First-principles data

| formula | symmetry | system | measured | functional | remark | result |
|---|---|---|---|---|---|---|
| C6H4Cl3CsN2O3(001) slab | P21/m, No. 11 | terminated by Cl (out of HCl) over Cl, C, C, H (out of HCl) and N, from the bulk band edges | - | DFT-HSE06 | - | surface ionization energy 6.50 eV |
| C13H14Cl2F6N3P | P-1, No. 2 | - | - | r2SCAN+rVV10 | - | mean Bader basin volume (C) 9.5 Å³; mean Bader basin volume (H) 5.9 Å³; mean Bader basin volume (P) 2.2 Å³; mean Bader basin volume (N) 12.1 Å³; mean Bader basin volume (Cl) 28.0 Å³; mean Bader basin volume (F) 14.8 Å³ |
| CoPt2S4 | Imma, No. 74 | V_S×, 8i site at (0.24, 0.25, 0.02), S-rich conditions | - | DFT-r2SCAN | - | unrelaxed formation energy 2.55 eV; change of net moment 0.0 μB |
| La2Au4Zn3Sn | P-4m2, No. 115 | - | - | DFT-r2SCAN | - | states at the Fermi level per eV per atom of its element (La 5d) 1.13; states at the Fermi level per eV per atom of its element (La 4f) 0.11; states at the Fermi level per eV per atom of its element (Au 5d) 0.070; states at the Fermi level per eV per atom of its element (Zn 3d) 0.008; states at the Fermi level per eV per atom of its element (Sn 5s) 0.025; states at the Fermi level per eV per atom of its element (Sn 5p) 0.33 |
| rhombohedral CuAlO2(01-12)/orthorhombic Cs2Se3(010) | - | - | - | r2SCAN+rVV10 with HSE06 band edges | - | valence offset (film less substrate) 0.0199 eV; conduction offset (film less substrate) 1.88 eV |
| Nb5V2Mo4 | C2/m, No. 12 | - | - | DFT-r2SCAN | - | mean Bader basin volume (Nb) 16.5 Å³; mean Bader basin volume (V) 12.3 Å³; mean Bader basin volume (Mo) 17.8 Å³ |
| ScNiC2 | P4/nmm, No. 129 | - | - | DFT-r2SCAN | - | bulk modulus 197 GPa |
| C14H14CdN6O3S2 | C2/c, No. 15 | - | - | r2SCAN+rVV10 | - | elastic constant (C44) 6.1 GPa; elastic constant (C55) 11.3 GPa; elastic constant (C66) 9.4 GPa; elastic constant (C15) -14.1 GPa; elastic constant (C25) -8.8 GPa; elastic constant (C35) -3.4 GPa |
| monoclinic zirconium dioxide | - | F_i-F_i complex | - | DFT-HSE06 | the host may rearrange around F_i–F_i(0); the host may rearrange around F_i(0); F_i can rearrange into a lower defect | binding energy (positive if they attract) (between neutral defects) 1.72 eV |
| ZnTe | P63mc | - | - | r2SCAN+rVV10 | - | mean phonon frequency (Zn) 141 cm-1; mean phonon frequency (Te) 116 cm-1 |
| P-4m2 AlInP2(100) [zincblende (110)] on Fd-3m Si(110), fit 3 | - | - | - | r2SCAN+rVV10 | not checked against measurements | valence offset (film less substrate) -0.53 eV; conduction offset (film less substrate) 0.53 eV |
| CoPd5Pt6 | Immm, No. 71 | - | - | DFT-r2SCAN | - | field gradient Vzz (Co) -3.23 ×10²¹ V/m²; quadrupole coupling size (Co) 32.8 MHz; highest NQR line (Co) 7.03 MHz |
| kyawthuite (bismuth antimonate) | - | (100) slab | - | r2SCAN+rVV10 | - | surface ionization energy 5.61 eV |
| Ta7Nb2Pd | P-1, No. 2 | - | - | DFT-r2SCAN | - | elastic constant (C45) 8.6 GPa; elastic constant (C46) -0.4 GPa; elastic constant (C56) -1.6 GPa |
| Ag3AuZn2 | C2/m, No. 12 | - | - | DFT-r2SCAN | - | nearest neighbours (Zn–Zn) 2.49 Å; nearest neighbours (Au–Zn) 2.64 Å; nearest neighbours (Ag–Zn) 2.70 Å; nearest neighbours (Ag–Ag) 2.78 Å |
| barium sulphide (BaS) | P63/mmc, No. 194 | - | BaS (Fm-3m): volume = 32.58 Å³/atom (diffraction) | DFT-r2SCAN | - | volume 32.6 Å³ per atom |
| HgAs2 | P-3m1, No. 164 | - | - | r2SCAN+rVV10 | - | energy above hull 37 meV/atom; cohesive energy 2.25 eV/atom; density 7.22 g/cm³; formation energy with spin-orbit coupling 0.061 eV/atom |
| Nb3PoAt7 | P3m1, No. 156 | - | - | r2SCAN+rVV10 | - | calculated least direct gap 0.39 eV; calculated band gap with spin-orbit coupling 0.00 eV |
| Be2Ge2AsP3 | C2, No. 5 | Li_Be | - | DFT-HSE06 | - | transition level above valence band (0/-1) 0.04 eV; transition level below conduction band (0/-1) 1.45 eV |
| Hg4TeSe3 | I-42m | - | - | r2SCAN+rVV10 | - | calculated band gap 0.00 eV |
| Gd2Si2O7 | P21/c | at 300 K | - | DFT-r2SCAN | - | frequency below which heat is carried (50%) 53 cm-1; frequency below which heat is carried (90%) 150 cm-1 |
| Hg3PaSe2F6 | C2/m | - | - | r2SCAN+rVV10 shifted to the HSE06 gap | - | calculated onset above band gap 0.14 eV; onset of direct absorption at 10 per μm 1.17 eV; direct absorption at 589 nm 1.7 per μm; efficiency of an ideal solar cell 0.5 μm thick by direct absorption 20.9 % |
| B32 lithium aluminide | - | - | - | DFT-r2SCAN | - | volume 15.9 Å³ per atom |
| TlPbFeBr5 | C2/c | - | - | r2SCAN+U+rVV10 | - | electrons per atom (filled shells, Fe 3d) 6.2; band centre from the valence band top (filled shells, Fe 3d) -3.82 eV; electrons per atom (filled shells, Br 4p) 5.5; band centre from the valence band top (filled shells, Br 4p) -1.99 eV |